DFT results

[r²SCAN+rVV10] tetragonal Na4SnO4 (I-4): heat of formation = -1.61 eV atom⁻¹
[PBE] B2 ScAg (Pm-3m), uniaxial [001] strain of +1%: product of resistivity and electron mean free path in the ab plane = 10.85 10⁻¹⁶ Ω m², ρ0λ along c = 10.37 10⁻¹⁶ Ω m², strain energy = 0.068 meV/atom, uniaxial tensile stress (negative in compression) = 0.251 GPa
[r²SCAN] rhombohedral PbV2O6 (R3m): electron band mass = 1.67 m₀
[r²SCAN+rVV10] tetragonal Re2CuAl2 (I4/mmm): intraband plasma frequency maximised over crystal directions = 4.62 eV, difference between the maximum and minimum plasma frequencies = 2.72 eV
[r²SCAN] monoclinic Tl2Cd3(CN2)4 (C2/m): mass per unit volume = 5.57 g/cm3, decomposition energy (negative if stable) = 25 meV/atom, cohesive energy = 4.47 eV atom⁻¹
[r²SCAN+rVV10] rhombohedral Tl3SbS3 (R3m): DOS effective mass of electrons mde = 1.75 m₀, minimum directional electron effective mass = 0.65 m₀, maximum directional electron effective mass = 0.82 m₀, splitting between the lowest and next conduction bands at the conduction band minimum = 1.45 eV, hole density-of-states effective mass = 2.18 m₀, lowest hole effective mass in any crystal direction = 0.69 m₀; vs experiment: electron mass 0.12 m_e (10 K, from exciton line shapes in wavelength-modulated reflection), hole mass 0.196 m_e (light holes, 10 K, from exciton line shapes in wavelength-modulated reflection)
[GW (G0W0@PBE)] Rb2Te (Fm-3m), on the lattice of K2Te: calculated minimum direct energy gap = 4.032 eV
[HSE06] orthorhombic CuPt3O6 (Cmmm): electronic band gap at the HSE06 level = 0.16 eV
[r²SCAN] Cd(NO3)Br (Pc): electronic part of the relative permittivity at the r²SCAN level = 3.18
[r²SCAN] Ba2LaNbO6 (Fm-3m): incompressibility = 133 GPa
[PBEsol] tetragonal ordered Ga0.5Al0.5N (P4/mmm): minimum optical phonon frequency ω_min at the Γ point (imaginary modes negative) = 223.4 cm-1, average κL at room temperature = 25.48 W/m·K, phonon thermal conductivity perpendicular to the c-axis at room temperature = 27.15 W/m·K, lattice thermal conductivity parallel to c (300 K) = 22.14 W/m·K, isotopically pure lattice thermal conductivity κ_pure at room temperature, averaged over x, y and z = 25.62 W/m·K
[r²SCAN+U] orthorhombic SrFe2F6 (Fddd): mass per unit volume = 3.89 g/cm3, decomposition energy (negative if stable) = 55 meV/atom